Q: What does r2SCAN meta-GGA give for NaFe4Sb12 (Im-3)?
A: The log moment slope with log volume is 3.05 and the hydrostatic bulk modulus is 70.5 GPa.
As measured, it has a bulk modulus of 94 GPa (filled skutterudite, 300 K, high-pressure synchrotron powder XRD).

Task: estimate the r2SCAN meta-GGA result for Ta2As (Pnnm).
Answer: bulk modulus 209 GPa

Task: estimate the rev-vdW-DF2 result for carbon dioxide (CO2) (P42/mnm) (pressure: 2 GPa).
Answer: calculated smallest direct gap 7.192 eV

Task: estimate the r2SCAN meta-GGA result for iron mercury thiocyanate (HgFe(SCN)4) (I-4).
Answer: mean Bader charge (Hg) 0.63 e, mean Bader charge (Fe) 1.52 e, mean Bader charge (C) 0.58 e, mean Bader charge (N) -1.43 e and mean Bader charge (S) 0.30 e

Q: What does r2SCAN meta-GGA give for Sr2Cu4ZnSi3 (P-4m2)?
A: The energy of formation is -0.30 eV/atom.

Q: What does r2SCAN meta-GGA give for a (20-1)-oriented Sc2Cr4Al3C3 surface (C2/c) (terminated by Cr over C and Cr)?
A: The work function is 3.86 eV.

Q: What does r2SCAN meta-GGA give for Sc3TiRu4 (R-3m)?
A: The bulk modulus is 169 GPa.

Task: estimate the r²SCAN+U+rVV10 shifted to the HSE06 gap result for Tl3WI2Br6 (P-1).
Answer: refractive index at long wavelengths 2.95, electronic permittivity 8.71, refractive index at 589 nm 2.44, birefringence at long wavelengths 1.142, birefringence at 589 nm 0.783 and onset of direct absorption at 1 per μm 0.46 eV

Q: What does r2SCAN meta-GGA give for Rb2PdAuO4 (Amm2)?
A: The site moments (Pd) is 0.33 μB and the site moments (Au) is 0.06 μB.

Task: estimate the r²SCAN shifted to the HSE06 gap result for K3Er(SO4)3 (Pc).
Answer: refractive index at long wavelengths 1.57, electronic permittivity 2.46, refractive index at 589 nm 1.58, birefringence at long wavelengths 0.009, birefringence at 589 nm 0.010 and Abbe number 80

Q: What does r²SCAN with HSE06 band edges give for N vacancy in Zr3O3N2 (Cmcm)?
A: The transition level above valence band (+3/+2) is 1.65 eV, the transition level below conduction band (+3/+2) is 2.43 eV, the transition level above valence band (+2/+1) is 2.19 eV and the transition level below conduction band (+2/+1) is 1.88 eV.

Q: What does r2SCAN meta-GGA give for Zr3TiZn8 (P3m1)?
A: The volume is 16.1 Å³/atom.

Task: estimate the r²SCAN+rVV10 result for K2NpO4 (I4/mmm).
Answer: bulk modulus 70 GPa

Task: estimate the r²SCAN+SOC result for HfMn2As2 (I4/mmm).
Answer: density of states within about 0.2 eV of the Fermi level 0.743 states/eV per atom

Q: What does r2SCAN meta-GGA give for Zr2Ni2Cu (Immm)?
A: The absorption of a small sphere in water (400 to 700 nm) is 14 μm²/μm³ and the absorption of a small sphere in water (700 to 1350 nm) is 4.6 μm²/μm³.

Task: estimate the r²SCAN+rVV10 result for BaAg2Bi2 (P4/nmm).
Answer: colour CIELAB (L*) 73, colour CIELAB (a*) -1, colour CIELAB (b*) -4 and colour CIELAB (C*) 4

Q: What does r2SCAN meta-GGA give for LuBiO2 (R-3m)?
A: The shear modulus is 45.0 GPa, the Young's modulus is 120 GPa, the Poisson ratio is 0.33, the density is 9.86 g/cm³, the hydrostatic bulk modulus is 121 GPa and the universal anisotropy index is 2.4.

Q: What does r²SCAN+rVV10 give for hexagonal TiB2 (10-11)/monoclinic Ba2ZnO3 (001) (remark: this method failed a lab check: work of separation)?
A: The work of separation is 1.51 J/m².

Q: What does HSE06 hybrid DFT give for Ir substituting for Al (Ir_Al) in amorphous Al–Hf–O (25 at.% Al, 12.5 at.% Hf and 62.5 at.% O) (site-averaged) (remark: this method failed its lab check; a learned potential made the glass)?
A: The transition level above valence band (-1/-2) is 3.83 eV, the transition level below conduction band (-1/-2) is 1.90 eV, the transition level above valence band (0/-2) is 3.64 eV and the transition level below conduction band (0/-2) is 2.09 eV.

Task: estimate the r²SCAN + SOC result for n-type conduction in selenium disulfide (SeS2) (C2).
Answer: Seebeck coefficient at 900 K (doping 1e+18 per cm³) -761 μV/K, Seebeck coefficient at 900 K (doping 1e+19 per cm³) -563 μV/K, Seebeck coefficient at 900 K (doping 1e+20 per cm³) -368 μV/K and Seebeck coefficient at 900 K (doping 1e+21 per cm³) -192 μV/K

Task: estimate the r²SCAN+rVV10 result for PbFCl-type BaHBr (101)/rhombohedral BaTiO3 (11-20).
Answer: work of separation 0.799 J/m², shortest distance across 2.57 Å and interface dipole 0.605 eV

Task: estimate the r2SCAN meta-GGA result for YNi4Zn (Cmmm).
Answer: shear modulus 68.8 GPa, Young's modulus 179 GPa, Poisson ratio 0.30, density 7.86 g/cm³, hydrostatic bulk modulus 150 GPa and universal anisotropy index 0.26

Q: What does SevenNet-l3i5+D3(BJ) (machine-learned potential) give for ScYAl2O6 (P-3m1)?
A: The elastic constant C44 is 130.3 GPa, the Poisson's ratio (Hill average) is 0.299, the longitudinal speed of sound in a polycrystal is 8.417 km/s, the transverse speed of sound in a polycrystal is 4.509 km/s and the elastic Debye temperature is 672.0 K.

Q: What does DFT (PBEsol) give for BaLuO6Br (P312) (pressure: 9 GPa)?
A: The volume is 14.0 Å³/atom.

Q: What does r2SCAN meta-GGA give for Al4SiO8 (C2/m) (temp. 300 K)?
A: The lattice thermal conductivity within one 100 nm grain (a) is 9.5 W/(m K), the lattice thermal conductivity within one 100 nm grain (b) is 28 W/(m K) and the lattice thermal conductivity within one 100 nm grain (c) is 12 W/(m K).

Q: What does r²SCAN+rVV10 give for Sc3Bi2Se (C2/m)?
A: The interband ε2 (3 eV) is 12 and the interband ε2 (5 eV) is 8.5.

Q: What does HSE06 hybrid DFT give for ZnSi (P21/m) (remark: doubtful: it includes the strain energy of another functional's geometry)?
A: The energy of formation is 0.24 eV/atom.

Task: estimate the DFT (PBEsol) result for FeIr4 (I4/m) (remark: not the ground state).
Answer: density of states within about 0.4 eV of the Fermi level 1.028 states/eV per atom, spin polarisation near the Fermi level 2.76 %, shear modulus (Hill average) 194.8 GPa, Young's modulus (Hill average) 486.1 GPa, elastic constant C11 561.2 GPa and elastic constant C12 200.1 GPa

Q: What does r²SCAN+rVV10 give for Ba4Au2AsP (P2/m)?
A: The electron density of states mass is 0.45 m_e, the effective density of conduction states at 300 K is 7.7e+18 per cm³, the distance to the next conduction band is 0.04 eV, the hole mass is 4.6 m_e, the hole density of states mass is 8.5 m_e and the effective density of valence states at 300 K is 6.2e+20 per cm³.

Task: estimate the r²SCAN+rVV10 result for NbSeS (P63mc).
Answer: field gradient Vzz (S) -2.79 ×10²¹ V/m², field gradient's asymmetry (S) 0.11, quadrupole coupling size (S) 4.68 MHz and highest NQR line (S) 2.34 MHz

Task: estimate the PBEsol+D3 result for BeHgZnTe3 (Imm2).
Answer: volume 27.1 Å³/atom

Q: What does r²SCAN with HSE06 band edges give for PdGe/Si (110)?
A: The electron barrier is 0.55 eV and the hole barrier is 0.56 eV.